vacancy-ordered double perovskite Cs2TeBr6 (Fm-3m) by r2SCAN+rVV10 -> volume 35.6 Å³/atom [measured: volume = 35.85 Å³/atom (diffraction)]
KYS₂ (R3̄m, no. 166), under biaxial strain of +0.75% in the (0001) plane by HSE06@PBE -> calculated bandgap energy 3.41 eV [measured: KYS2 (R-3m): band gap = 4.01 eV (doped, band edge in photoluminescence excitation)]